compound, symmetry, case, functional, result, expt.
LaRhSn3, #10, -, r2SCAN meta-GGA, E above hull 26 meV per atom; cohesion energy 4.51 eV per atom; DOS at E_F 0.48 per eV per atom; unrenormalized Sommerfeld coefficient γ_0 5.65 mJ/(mol K²); ρ 7.73 g/cc; formation energy with SOC -0.682 eV per atom, -
Hf7ZrO16, #2, -, r2SCAN meta-GGA, constant-volume heat capacity at 50 K 60 J/(mol K); constant-volume heat capacity at 100 K 175 J/(mol K); constant-volume heat capacity at 200 K 353 J/(mol K); constant-volume heat capacity at 298 K 451 J/(mol K); constant-volume heat capacity at 600 K 552 J/(mol K); constant-volume heat capacity at 1000 K 581 J/(mol K), -
NiCu2In, P4/mmm, -, PET-OMAD-S (machine-learned potential), lowest Γ-point phonon frequency excluding acoustic modes (imaginary reported as negative) 122.9 cm^-1; average linear thermal expansion coefficient at 300 K 17.27 ppm/°C; mode-averaged Grüneisen parameter at T = 300 K 2.362; isobaric heat capacity at 300 K 98.76 J/(mol K); entropy at 298.15 K 141.92 J/(mol K), -
Ba2ZrSnO6, #87, -, PET-OMAD-S (machine-learned potential), entropy at 298.15 K 249.5 J/(mol K), -
K6PdF12, #148, -, r2SCAN meta-GGA, E above hull 66 meV per atom; cohesion energy 3.34 eV per atom; DOS at E_F 0.65 per eV per atom; unrenormalized Sommerfeld coefficient γ_0 29.3 mJ/(mol K²); ρ 2.64 g/cc, -
spinel CuTi2S4, -, "double counting: fixed, kelvin: 600", "PBEsol+DMFT at 600 K with a fixed double counting, paramagnetic", "DMFT bandgap E_g in the PM phase 0.0 eV; correlation-induced mass enhancement calculated with DMFT 1.30; DMFT-calculated electronic heat capacity coefficient per f.u. 16.2 mJ/(mol K²); max. long-lived local moment m_z (DMFT, PM phase) 0.20 Bohr magnetons; maximum instantaneous local moment along a single axis (DMFT) 1.49 Bohr magnetons", "CuTi2S4 (Fd-3m): band gap 0 eV (a metal, no gap), Sommerfeld coefficient 23.87 mJ/(mol K²) (below 10 K, by relaxation calorimetry, on a polycrystal)"
La2IrSn8, #123, -, r2SCAN meta-GGA, E above hull 59 meV per atom; cohesion energy 4.19 eV per atom; DOS at E_F 0.30 per eV per atom; unrenormalized Sommerfeld coefficient γ_0 7.7 mJ/(mol K²); ρ 8.31 g/cc; formation energy with SOC -0.448 eV per atom, -
Mg6Au5In, #71, -, r2SCAN meta-GGA, E above hull 23 meV per atom; cohesion energy 3.01 eV per atom; DOS at E_F 0.29 per eV per atom; unrenormalized Sommerfeld coefficient γ_0 8.3 mJ/(mol K²); ρ 9.49 g/cc; formation energy with SOC -0.537 eV per atom, -
Gd7LuO12, I212121, -, r2SCAN meta-GGA, entropy of lattice vibrations at 50 K 36 J/(mol K); entropy of lattice vibrations at 100 K 126 J/(mol K); entropy of lattice vibrations at 200 K 312 J/(mol K); entropy of lattice vibrations at 298 K 464 J/(mol K); entropy of lattice vibrations at 600 K 780 J/(mol K); entropy of lattice vibrations at 1000 K 1026 J/(mol K), -
YFeCuGe2, #119, -, r2SCAN meta-GGA, E above hull 32 meV per atom; cohesion energy 4.57 eV per atom; DOS at E_F 0.45 per eV per atom; unrenormalized Sommerfeld coefficient γ_0 5.30 mJ/(mol K²); ρ 6.99 g/cc, -
La2Ni4GaAs3, #115, -, r2SCAN meta-GGA, E above hull 50 meV per atom; cohesion energy 4.67 eV per atom; DOS at E_F 0.49 per eV per atom; unrenormalized Sommerfeld coefficient γ_0 11.6 mJ/(mol K²); ρ 7.92 g/cc, -
MnB2, #59, -, r2SCAN meta-GGA, E above hull 93 meV per atom; cohesion energy 5.45 eV per atom; DOS at E_F 0.21 per eV per atom; unrenormalized Sommerfeld coefficient γ_0 1.50 mJ/(mol K²); ρ 5.43 g/cc, "MnB2 (P6/mmm): Sommerfeld coefficient 2.799 mJ/(mol K²); MnB2 (hexagonal, P6/mmm): density 5.3 g/cm³ (298 K)"
gamma-MoC, #187, -, PBEsol+DMFT, electronic specific heat coefficient 1.026 mJ/(mol K²), "MoC (phase not stated): Sommerfeld coefficient 4.4 mJ/(mol K²) (nearly stoichiometric, composition closest to 1:1)"
Nb2Co7, #12, "(001) surface plane, film 11.7 angstroms in thickness", PBEsol+DMFT, electronic specific heat coefficient 87.381 mJ/(mol K²), -
Ba2Cu2Al3, #12, -, r2SCAN meta-GGA, E above hull 52 meV per atom; cohesion energy 3.47 eV per atom; DOS at E_F 0.44 per eV per atom; unrenormalized Sommerfeld coefficient γ_0 7.28 mJ/(mol K²); ρ 4.89 g/cc, -
Li2Ag2Al, #12, -, r2SCAN meta-GGA, E above hull 10 meV per atom; cohesion energy 2.70 eV per atom; DOS at E_F 0.33 per eV per atom; unrenormalized Sommerfeld coefficient γ_0 3.90 mJ/(mol K²); ρ 5.43 g/cc, -
Sc4PdNi3, #166, -, PBEsol+DMFT, electronic specific heat coefficient 14.592 mJ/(mol K²), -
Co5Ge3, #193, "(10-11) surface plane, film 5.6 angstroms in thickness", PBEsol+DMFT, electronic specific heat coefficient 105.28 mJ/(mol K²), -
YCo4In6, #5, -, r2SCAN meta-GGA, E above hull 86 meV per atom; cohesion energy 3.51 eV per atom; DOS at E_F 0.35 per eV per atom; unrenormalized Sommerfeld coefficient γ_0 9.0 mJ/(mol K²); ρ 7.80 g/cc, -
La3MnInS7, #173, -, r2SCAN meta-GGA, constant-volume heat capacity at 50 K 86 J/(mol K); constant-volume heat capacity at 100 K 181 J/(mol K); constant-volume heat capacity at 200 K 257 J/(mol K); constant-volume heat capacity at 298 K 278 J/(mol K); constant-volume heat capacity at 600 K 294 J/(mol K); constant-volume heat capacity at 1000 K 298 J/(mol K), -
BaAu6Sn8, #148, -, r2SCAN meta-GGA, E above hull 132 meV per atom; cohesion energy 3.40 eV per atom; DOS at E_F 0.44 per eV per atom; unrenormalized Sommerfeld coefficient γ_0 15.5 mJ/(mol K²); ρ 9.37 g/cc; formation energy with SOC -0.164 eV per atom, -
MgLa2CoAg, #123, -, PBEsol+DMFT, electronic specific heat coefficient 7.645 mJ/(mol K²), -
Y2Ir, #62, -, r2SCAN meta-GGA, E above hull 27 meV per atom; cohesion energy 5.86 eV per atom; DOS at E_F 1.00 per eV per atom; unrenormalized Sommerfeld coefficient γ_0 7.05 mJ/(mol K²); ρ 8.37 g/cc; formation energy with SOC -0.730 eV per atom, -
Ti2SnC MAX phase, -, -, r2SCAN meta-GGA, E above hull 0.0 meV per atom; cohesion energy 5.86 eV per atom; DOS at E_F 0.43 per eV per atom; unrenormalized Sommerfeld coefficient γ_0 4.08 mJ/(mol K²); ρ 6.32 g/cc; formation energy with SOC -0.801 eV per atom, density 6.36 g/cm³
MoCo2, #63, at 15 GPa, PBEsol+DMFT, electronic specific heat coefficient 9.429 mJ/(mol K²), -
Y3Zr3Rh9Si2, #189, -, r2SCAN meta-GGA, E above hull 0.0 meV per atom; cohesion energy 6.16 eV per atom; DOS at E_F 0.28 per eV per atom; unrenormalized Sommerfeld coefficient γ_0 11.2 mJ/(mol K²); ρ 8.61 g/cc, -
YScZr2As4, #10, -, r2SCAN meta-GGA, E above hull 32 meV per atom; cohesion energy 5.37 eV per atom; DOS at E_F 0.44 per eV per atom; unrenormalized Sommerfeld coefficient γ_0 8.24 mJ/(mol K²); ρ 6.00 g/cc, -
RuCoCu2, #123, "(110) surface plane, film 3.5 angstroms in thickness", PBEsol+DMFT, electronic specific heat coefficient 77.92 mJ/(mol K²), -
CeFe2GeN, #63, -, r2SCAN meta-GGA, E above hull 20 meV per atom; cohesion energy 5.09 eV per atom; DOS at E_F 0.61 per eV per atom; unrenormalized Sommerfeld coefficient γ_0 7.20 mJ/(mol K²); ρ 7.55 g/cc, -
HfTiSi2, #31, -, PBEsol+DMFT, electronic specific heat coefficient 2.536 mJ/(mol K²), -
TiMoRh6, P4/mmm, -, r2SCAN meta-GGA, E above hull 0.0 meV per atom; cohesion energy 5.85 eV per atom; DOS at E_F 0.50 per eV per atom; unrenormalized Sommerfeld coefficient γ_0 9.36 mJ/(mol K²); ρ 11.31 g/cc, -
Fr2LaF6, #189, -, r2SCAN meta-GGA, E above hull 61 meV per atom; DOS at E_F 1.22 per eV per atom; unrenormalized Sommerfeld coefficient γ_0 25.92 mJ/(mol K²); ρ 6.24 g/cc; formation energy with SOC -3.246 eV per atom, -